| formula | space group | system | expt. | method | remark | magnetization M [Bohr magnetons per atom] |
|---|---|---|---|---|---|---|
| trigonal V₂Al₄O₉ | P3̄c1 | - | - | r²SCAN+U | - | 0.00 |
| orthorhombic ZnNi₃N | Cmcm | - | - | r2SCAN meta-GGA | - | 0.00 |
| cubic NiBa₂SeO₆ | Fm3̄m | - | - | DFT-LDA | not the ground state | 0.19 |
| tetragonal iron thiogallate | I4̄2m | - | - | r2SCAN meta-GGA | - | 0.00 |
| hexagonal Sn₂FeNb₆ | P6̄2m | - | - | r2SCAN meta-GGA | - | 0.00 |
| tetragonal CuLiO | I4/mmm | - | - | r²SCAN+U | - | 0.00 |
| (110)-oriented tetragonal NiPd₅ surface | P4/mmm | 5.8-Å-thick slab | - | DFT (PBEsol) | - | 0.40 |
| MgZn2Be2Te5 | C2 | - | - | r²SCAN+rVV10 | - | 0.00 |
| kagome Sn₂Fe₃ | - | - | net moment = 1.18 μB/atom (roughly, at 5 K) | vdW-DF3-opt2 | - | 1.21 |
| orthorhombic Pt₆Ni₂Fe | Fmmm | - | - | r2SCAN meta-GGA | - | 0.80 |
| monoclinic GeSeS₃ | Pc | - | - | r²SCAN+rVV10 | - | 0.00 |
| monoclinic NpAg₂Na₂Se₄ | C2/m | - | - | r2SCAN meta-GGA | - | 0.00 |
| cubic WNaRb₂F₆ | Fm3̄m | - | - | r²SCAN+U | - | 0.30 |
| hexagonal perovskite rubidium nickel chloride | - | - | - | r²SCAN+U | - | 0.00 |
| orthorhombic RhNi₁₄Cr | Amm2 | - | - | r2SCAN meta-GGA | - | 0.81 |
| Mn2CoZnC | P4/mmm | - | - | PBEsol+SOC | - | 0.98 |
| monoclinic ZnAgCr₄Te₅Se₃ | Cm | - | - | r²SCAN+rVV10 | - | 0.83 |
| rhombohedral FeInB₂O₆ | R3̄ | - | - | r²SCAN+U | - | 0.00 |
| triclinic MnAgF₆ | P1̄ | - | - | r²SCAN+U | - | 0.25 |
| Ba2NiRhP2 | Cmc21 | - | - | r2SCAN meta-GGA | the magnetic order is undecided | 0.00 |
| hexagonal GaTi₂ | P6₃/mmc | - | - | optB86b-vdW | - | 0.00 |
| trigonal Pt₉NiMn₂ | P3̄m1 | (0001) biaxial strain, ε∥ = +2.4%, ε⊥ = 0 | - | DFT (PBEsol) | - | 0.80 |
| triclinic Cu₂NiV₃P₆O₂₄ | P1 | - | - | r²SCAN+U | - | 0.08 |
| ZrTi5Mn4 | P4/mmm | - | - | r2SCAN meta-GGA | - | 0.25 |
| cubic Rh₄Mn₃Hf | Im3̄m | - | - | r2SCAN meta-GGA | - | 1.70 |
| rhombohedral PtBeO₃ | R3̄c | - | - | r2SCAN meta-GGA | - | 0.00 |
| orthorhombic Ru₃Co₃Ta₂ | Pmmm | - | - | r2SCAN meta-GGA | - | 0.00 |
| monoclinic C₈H₁₄O₁₂Sr₂ | P2₁/c | - | - | r²SCAN+rVV10 | - | 0.00 |
| hexagonal Nb₄CoS₈ | P6₃/mmc | - | - | r²SCAN+rVV10 | - | 0.00 |
| orthorhombic ScGe₃ | Cmcm | - | - | r²SCAN+rVV10 | - | 0.00 |
| monoclinic Pu₃TlF₁₀ | C2/m | - | - | r2SCAN meta-GGA | - | 1.07 |
| Yb3Cu3(TeO3)4Cl6 | P2/c | - | - | r²SCAN+rVV10 | - | 0.00 |